Simulation summary

With DFT-r2SCAN, we obtain for BaSrHfZrO₆ (space group P2₁) an O rms displacement from equilibrium along a, ⟨u_a²⟩^(1/2), at 298 K of 0.095 angstrom, a root-mean-square displacement of oxygen atoms along b at 298 K of 0.107 angstrom and a u_rms,∥c(O, 298 K) of 0.096 angstrom.
With DFT-HSE06, we obtain for S on F's site in C20H4F10O6 (space group P21/c) (site 4e at 0.46 0.09 0.85) a (0/-1) defect level above the top of the valence band of 2.65 eV and a (0/-1) defect level below the bottom of the conduction band of 2.01 eV.
With DFT-r2SCAN, we obtain for CuAu₈Si₂ (space group Immm) a mean Cu Bader volume of 11.3 Å³, a mean Au Bader volume of 19.9 Å³ and a mean Si Bader volume of 10.8 Å³.
Calculations on RbSb (space group P2₁2₁2₁) (geometry from r2SCAN plus rVV10 nonlocal correlation) with G0W0 from r²SCAN yield a calculated bandgap energy of 1.4 eV. When RbSb (P212121) is measured, the band gap is 0.88 eV.
Calculations on the FrGaSSe(100) surface (space group P-1) (thickness t = 16.6 Å) with HLE16 yield a surface ionisation energy of 6.3 eV.
With DFT-r2SCAN, we obtain for ScAg₂Zn (space group F-43m) a shortest Ag–Ag distance of 2.83 angstrom and a NN Sc–Zn separation of 2.83 angstrom.
With rev-vdW-DF2, we obtain for scheelite lithium gadolinium fluoride a polycrystalline shear modulus G of 30.5 GPa, an isotropic Young's modulus of 81.1 GPa, an isotropic transverse contraction ratio of 0.329, a C11 of 111 GPa, a C12 of 53.2 GPa and a C13 of 60.5 GPa.
Calculations on Sc₄GePTe₂ (space group P2/m) with DFT-r2SCAN yield a C46 of 14.8 GPa.
Calculations on Sr₂LaTaSe₆ (space group R-3) with PET-OMat-S (machine-learned potential) yield a min. optical phonon freq. at Γ (imag. as negative) of 28.94 1/cm.
Calculations on Ce₄U₂O₁₁ (space group C2) with r²SCAN+U yield a NN U–O separation of 2.22 angstrom and a NN Ce–O separation of 2.30 angstrom.
Calculations on alpha-bismuth telluride with revPBE+D3 yield a C33 of 56.9 GPa, a C44 of 42.3 GPa and a C66 of 31.0 GPa. Experimentally, Bi2Te3 (R-3m) has a C33 of 52 GPa (Brillouin scattering near the c axis), a C44 of 27.38 GPa (single crystal, 300 K, sound velocity) and a C66 of 23.35 GPa (single crystal, 300 K, sound velocity).
Calculations on interstitial As in Ga8As7P (space group F-43m) with DFT-HSE06 yield a (0/-1) defect level above the top of the valence band of 1.00 eV and a (0/-1) defect level below the bottom of the conduction band of 0.49 eV.
Calculations on Ti₃Rh₃Ga₂ (space group R3m) with DFT-r2SCAN (remark: metallic, and in good metals electrons carry most of the heat) yield a K/μ of 2.03, a compressional wave velocity of 5.99 km s⁻¹, a transverse acoustic velocity of 3.27 km s⁻¹, an average speed of sound of 3.64 km s⁻¹, a Debye temperature of 445 K and a minimal lattice thermal conductivity (k_min) of 1.2 W/m·K.
With HSE06 with r²SCAN's spin-orbit shift, we obtain for monolayer BiOBr stacked on monolayer SiH a calculated band gap E_g of the bottom layer of 2.91 eV and a calculated band gap E_g of the top layer of 3.08 eV.
Calculations on CuCd₂GaSe₄ (space group I-4) ((110) biaxial strain, ε = -3.6%) with SevenNet-l3i5 (machine-learned potential) yield a min. optical phonon freq. at Γ (imag. as negative) of 43.40 1/cm.
Calculations on Rb₂Ni(SO₄)₂·6H₂O Tutton salt with DFT-HSE06 yield a calculated minimum direct band gap of 6.53 eV.